Computed values

Crystal  Space group  System  Theory  Remark  Result  experiment
Pt₅Co₂₄  I4̄3m, no. 217  -  r2SCAN  -  net spin moment 1.61 Bohr magnetons per atom  -
PdCuTl₂F₆  I4/mmm, no. 139  -  r2SCAN+U  -  atomic volume 14.9 Å^3/atom  -
Pt₂Pd₄B  Fddd, no. 70  -  r2SCAN  -  C_abs/V of a small sphere in water (400–700 nm) 20 μm²/μm³; C_abs/V of a small sphere in water (700–1350 nm) 4.0 μm²/μm³  -
Ir₄ScSr  F4̄3m, no. 216  -  r2SCAN  -  D(EF) with spin-orbit interaction 0.94 per eV per atom  -
ordered ZnGa₀.₂₅Al₁.₇₅  P3̄m1, no. 164  -  r2SCAN  -  resistivity × MFP, worst axis 7.36 ×10⁻¹⁶ Ω m²  -
Bi₃Pd₂  R3̄c, no. 167  -  r2SCAN+rVV10  -  bulk elastic modulus 84 GPa  -
2H-NbSe₂  -  -  r2SCAN+rVV10  -  orientation-averaged linear expansion coefficient α(300 K) 8.4 10⁻⁶/K; linear thermal expansivity α averaged over the range 300–1000 K 7.8 10⁻⁶/K; mean linear CTE at 300 K (full QHA) 8.9 10⁻⁶/K; electronic contribution to the CTE -0.7 10⁻⁶/K; average Gruneisen parameter at 300 K 0.46; thermal pressure coefficient γV at 300 K 0.82 MPa/K  -
ordered Sn₀.₂₅Si₀.₂₅Ge₀.₅  P3m1, no. 156  Bi_{Sn} center (next to 4 Ge), x_Bi = 25%  LDA  -  DOS near EF (about ±0.4 eV) 0.229 states/eV per atom  -
Ba2SrCaO8  Immm  -  WC  doubtful  directionally averaged hole effective mass (harmonic mean) 2.653 m₀  -
OsIr₅La₁₂O₃₆  P1̄, no. 2  -  r2SCAN  -  crystal density 7.12 g/cm³; energy above the lowest-energy combination of other phases 8 meV atom⁻¹; cohesive energy per atom 6.08 eV/atom  -
Ba3Fe2O5Br2  I213  -  r2SCAN+U  -  atomic volume 21.4 Å^3/atom  volume 20.86 Å³/atom (diffraction)
SiGe₄C  P3m1, no. 156  uniaxially strained by +2.25% along [11̄00]  r2SCAN  -  minimum optical phonon frequency ω_min at the Γ point (imaginary modes negative) 69.90 cm⁻¹  -
Ni₃Pt₅Fe₂  C2/m, no. 12  -  PBEsol+DMFT  -  calculated Eg 0.00 eV  -
Na4SmDy3S8  R-3m  -  r2SCAN  -  conduction-band effective mass 0.59 m₀  -
Cu3S2  P-421m  -  r2SCAN  -  average Bader volume of Cu 12.1 Å3; average Bader volume of S 20.2 Å3  -
Al₂RbBr₈  C2/m, no. 12  -  r2SCAN+rVV10  -  bare conduction-electron plasma energy Ep 1.91 eV; lowest bare plasma energy over all polarisations 0.04 eV; ħω of the lowest plasmon 2.04 eV; width Δ(ħω) of the transparency band above the plasmon 4.58 eV; absorptance averaged over the solar spectrum in the opaque limit 78 %; T_vis of a 10 nm film 99 %  -
ScMnSr₂O₆  Fm3̄m, no. 225  -  r2SCAN+U  -  EFG tensor eigenvalue Vzz for Sr 0.00 ×10²¹ V/m²; EFG tensor eigenvalue Vzz for Mn 0.00 ×10²¹ V/m²; EFG tensor eigenvalue Vzz for Sc 0.00 ×10²¹ V/m²; EFG tensor eigenvalue Vzz for O 2.86 ×10²¹ V/m²; ηQ(O) 0.00; magnitude of the O quadrupole coupling constant 1.77 MHz  -
ZrW3O8  P3m1  -  r2SCAN+U  -  crystal density 9.12 g/cm³; energy above the lowest-energy combination of other phases 120 meV atom⁻¹  -
CaAgAs  P-62m  -  HSE06 + SOC  -  intrinsic thermopower at 300 K 20 μV K⁻¹; intrinsic thermopower at 600 K 18 μV K⁻¹; intrinsic thermopower at 900 K 17 μV K⁻¹  -
Ag2CdGeTe3Se  Cm  holes  r2SCAN + SOC  The undoped crystal's own electrons and holes change the coefficient by 10 μV/K or more up to 10¹⁸ per cm³ at 300 K, up to 10¹⁹ at 600 K and up to 10²⁰ at 900 K, and the second set's often at heavier doping and lower temperature too. Those values, of which some even have their sign reversed, hang on the gap, and on giving electrons and holes the same relaxation time. r2SCAN usually makes a gap too narrow. HSE06 gives these bands a gap of 0.50 eV  max. power factor/τ (T = 300 K) 11 ×10¹⁰ W/(m K² s); max. power factor/τ (T = 600 K) 31 ×10¹⁰ W/(m K² s); max. power factor/τ (T = 900 K) 48 ×10¹⁰ W/(m K² s)  -
GaPt₃Ca₂Si₄  P4̄m2, no. 115  -  r2SCAN  -  magnitude of the Ga quadrupole coupling constant 25.5 MHz; position of the highest-frequency peak in the gallium NQR spectrum 12.8 MHz  -
trigonal magnesium chloride (0001)/rutile cobalt(II) fluoride (100) interface  -  -  r2SCAN+rVV10  -  work per unit area to separate the interface into two free surfaces 0.198 J/m2; shortest nearest-neighbour distance across the interface 3.03 Å; interfacial dipole -0.233 eV  -
Al_Ge substitutional impurity at the NiGe(212)∥Ge(001) interface  -  incorporated dose: 0.78x10^14 at/cm2  r2SCAN  the Fermi level reaches a band edge; an idealized interface; this method failed its lab check  ΔΦBn (doped − undoped) 0.01 eV  -
Ba3Te2Se  Immm  electrons  r2SCAN + SOC  -  Seebeck coefficient α for a doping density of 1e+18/cm³ at 600 K -583 μV K⁻¹; Seebeck coefficient α for a doping density of 1e+19/cm³ at 600 K -385 μV K⁻¹; Seebeck coefficient α for a doping density of 1e+20/cm³ at 600 K -196 μV K⁻¹; Seebeck coefficient α for a doping density of 1e+21/cm³ at 600 K -61 μV K⁻¹  -
Sc₃AsTe  P2₁/m, no. 11  -  r2SCAN  -  resistivity × MFP, worst axis 49.6 ×10⁻¹⁶ Ω m²  -
SnAl₂O₅  P2/m, no. 10  -  HSE06  -  calculated Eg 3.94 eV  -
Ni4In2SnSb  Pm  -  PBEsol+DMFT  -  largest persistent d-electron local moment in the paramagnet 0.048 μ_B; largest instantaneous d-shell magnetic moment 0.958 μ_B; quasiparticle mass renormalisation 1.228  -
ordered ZnGeSb₁.₅As₀.₅  C2, no. 5  gap: G0W0, wavelength: 365, period: 100, width: 30, height: 150  Meep, on r2SCAN with the gap of G0W0@r2SCAN  -  wire grid polarizer contrast ratio at 365 nm 39.8 dB; 365 nm transmittance as a wire-grid polarizer 61 %  -
TiMnCoGe  F-43m  -  GAM  -  bulk elastic modulus 206 GPa  -
6H-SiC  P63mc  C 1s core level  HSE06  -  EB referred to the valence-band maximum (VBM) 280.83 eV  -
SnTi₃O₈  P2, no. 3  -  r2SCAN  -  mh* (2° from a) 2.0 m₀; hole mass along the b-axis 4.5 m₀; m* of holes at 2° from the normal to (001) 5.7 m₀  -
VPd3  Pm-3m  In substituting for V, 1 in 8  r2SCAN  doubtful  DOS near EF (about ±0.4 eV) 0.836 states/eV per atom; M_tot per cell 9.927 μ_B  -